β-W, -1% uniaxial strain along [111]
functional: r2SCAN meta-GGA
volume: 16.1 Å^3/atom
lab value: unstrained W (Pm-3n): volume 16.42 Å³/atom (diffraction)

chalcopyrite CdSnP2 in I-42d
functional: r²SCAN+SOC
volume: 25.5 Å^3/atom

Cu1 O3 Si1 in Pnma
functional: r²SCAN+U
volume: 11.7 Å^3/atom
lab value: Cu1 O3 Si1 (R-3): volume 15.50 Å³/atom (diffraction)

C1 Ga1 Ru2 Y1 in Cmcm
functional: r2SCAN meta-GGA
volume: 15.6 Å^3/atom

ordered CdAlSi0.5Ge0.5O4F in C2
functional: DFT (PBEsol)
volume: 10.9 Å^3/atom

Nb1 Si1 Ta2 in Ama2, -0.5% biaxial strain in the (010) plane
functional: r2SCAN meta-GGA
volume: 16.5 Å^3/atom

Ba2 Hf1 O1 S3 in Immm, +1% biaxial strain in the (001) plane
functional: DFT (PBEsol)
volume: 24.0 Å^3/atom

Cu5AgP in P4/mmm
functional: r2SCAN meta-GGA
volume: 13.2 Å^3/atom

Mo1 Re2 S5 Se1 in Cm
functional: PET-OMAD-S+D3(BJ) (machine-learned potential)
volume: 16.7 Å^3/atom

PbCdSSe in P63mc
functional: HISS
volume: 31.8 Å^3/atom

Mo3 Ni2 Pt1 in Cmmm
functional: DFT (PBEsol)
volume: 13.5 Å^3/atom

In1 La2 Pd2 in Immm
functional: r2SCAN meta-GGA
volume: 24.6 Å^3/atom

Fe5Al8 in I-43m
functional: r2SCAN meta-GGA
volume: 13.2 Å^3/atom

B6 Er1 Ho1 Os1 in Pbam
functional: r²SCAN+rVV10
volume: 10.4 Å^3/atom

As2 Bi1 Ni2 Sb1 in P21
functional: DFT (PBEsol)
volume: 18.3 Å^3/atom

Cs1 Mg1 Sb3 Zn3 in Pmm2
functional: MACE-MPA-0 (machine-learned potential)
volume: 30.1 Å^3/atom

Fe2 Hf1 Se4 in P-1
functional: r²SCAN+rVV10
volume: 23.3 Å^3/atom

Al1 N1 in F-43m
functional: DFT (PBEsol)
volume: 10.5 Å^3/atom
lab value: Al1 N1 (P63mc): volume 10.43 Å³/atom (diffraction)

Mg1 Pb1 S2 in R-3m
functional: r2SCAN meta-GGA
volume: 22.0 Å^3/atom

ordered Nb0.5Ta0.5Ir3 in P-6m2
functional: DFT (PBEsol)
volume: 14.6 Å^3/atom

MgYNi2Si2 in P-3m1
functional: r2SCAN meta-GGA
volume: 15.6 Å^3/atom

HgGaAlTeS2Se in P1
functional: SevenNet-l3i5+D3(BJ) (machine-learned potential)
volume: 25.5 Å^3/atom

Ru1 Ti1 in P4/mmm
functional: DFT (PBEsol)
volume: 14.1 Å^3/atom
lab value: Ru1 Ti1 (Pm-3m): volume 14.47 Å³/atom (diffraction)

ZrGeO4 in Cmmm, +1.6% biaxial strain in the (010) plane
functional: DFT-LDA
volume: 11.3 Å^3/atom
lab value: unstrained ZrGeO4 (I41/a): volume 10.41 Å³/atom (diffraction)

Cl12 Fe1 Mg5 in C2/m
functional: r²SCAN+U+rVV10
volume: 22.0 Å^3/atom

Ca13 Rh2 in P-1
functional: r2SCAN meta-GGA
volume: 38.1 Å^3/atom

Fe5CuAl6 in Cmmm
functional: r2SCAN meta-GGA
volume: 12.8 Å^3/atom

Y2MnFeO6 in P21/c
functional: r²SCAN+U
volume: 11.3 Å^3/atom

ordered CGe0.5Si2.5 in Pmm2
functional: GFN1-xTB (tight binding)
volume: 16.5 Å^3/atom

Ni1 Pt5 Ti1 in P4/mmm
functional: HSE06 hybrid DFT
volume: 15.6 Å^3/atom

Ag2 Au1 Mg3 in P4/mmm
functional: r2SCAN meta-GGA
volume: 17.9 Å^3/atom

NpHS in P-6m2
functional: r2SCAN meta-GGA
volume: 16.6 Å^3/atom